{"formula": "lithium peroxide", "sg": "C2/m", "xc": "WC", "theoretical direct band gap [eV]": 2.674, "lab value": "LiO (P63/mmc): optical gap 3.0 eV (powder, 295 K, UV/Vis diffuse reflectance)"}
{"formula": "K2LiScI2Br4", "sg": "I4/m", "case": "+0.75% biaxial strain in the (110) plane", "xc": "HSE06 hybrid DFT", "theoretical direct band gap [eV]": 4.141}
{"formula": "LuScH4F2", "sg": "I4/mmm", "case": "on the lattice of LuAlH4F2", "xc": "HSE12s", "theoretical direct band gap [eV]": 3.509}
{"formula": "o-hafnia", "sg": "Pca2_1", "xc": "HSE06 hybrid DFT", "theoretical direct band gap [eV]": 6.327, "lab value": "HfO2 (monoclinic, P21/c): smallest direct gap 5.61 eV (powder, 300 K, diffuse reflectance)"}
{"formula": "Li5PSe", "sg": "P4/mmm", "xc": "HSE06 hybrid DFT", "theoretical direct band gap [eV]": 2.840}
{"formula": "Rb2I3BrF2", "sg": "I4mm", "case": "on the lattice of Cs2I3BrF2", "xc": "HISS", "theoretical direct band gap [eV]": 3.075}
{"formula": "silver gallium telluride", "sg": "P2_1/c", "case": "(010)-oriented surface, 4.1 Å film", "xc": "SOGGA", "theoretical direct band gap [eV]": 1.815, "lab value": "bulk AgGaTe2 (chalcopyrite, I-42d): band gap 1.32 eV (300 K)"}
{"formula": "K2ScH5", "sg": "P4/mmm", "xc": "DSH", "theoretical direct band gap [eV]": 5.748}
{"formula": "Sn3GeS2Se6", "sg": "P3m1", "xc": "r2SCAN+D3(BJ)", "theoretical direct band gap [eV]": 0.690}
{"formula": "ZnIn2GeO6", "sg": "R3", "case": "-1.6% uniaxial strain along [0001]", "xc": "HSE06 hybrid DFT", "theoretical direct band gap [eV]": 3.422, "strain energy Es [meV per atom]": 1.840, "σ (uniaxial, tension positive) [GPa]": -2.965}
{"formula": "hexagonal Li3P", "sg": "P63/mmc", "case": "at 9 GPa", "xc": "DFT (PBEsol)", "theoretical direct band gap [eV]": 1.896}
{"formula": "gallium antimonate", "sg": "C2/m", "case": "+0.75% shear strain between [010] and [001]", "xc": "HSE06 hybrid DFT", "theoretical direct band gap [eV]": 3.333}
{"formula": "LiNbRhIn", "sg": "F-43m", "xc": "DFT-LDA", "theoretical direct band gap [eV]": 0.948}
{"formula": "Sb3NbO7", "sg": "C222_1", "xc": "HSE06 hybrid DFT", "theoretical direct band gap [eV]": 2.173, "harmonic average of the effective mass of holes over crystal directions [m₀]": 0.894}
{"formula": "Zn2HfO4", "sg": "Pbam", "case": "(010)-oriented surface, 9.6 Å film", "xc": "r2SCAN meta-GGA", "theoretical direct band gap [eV]": 3.361}
{"formula": "C4H6N2Te2Ge", "sg": "Pmmn", "case": "at 1 GPa", "xc": "rVV10", "theoretical direct band gap [eV]": 2.069}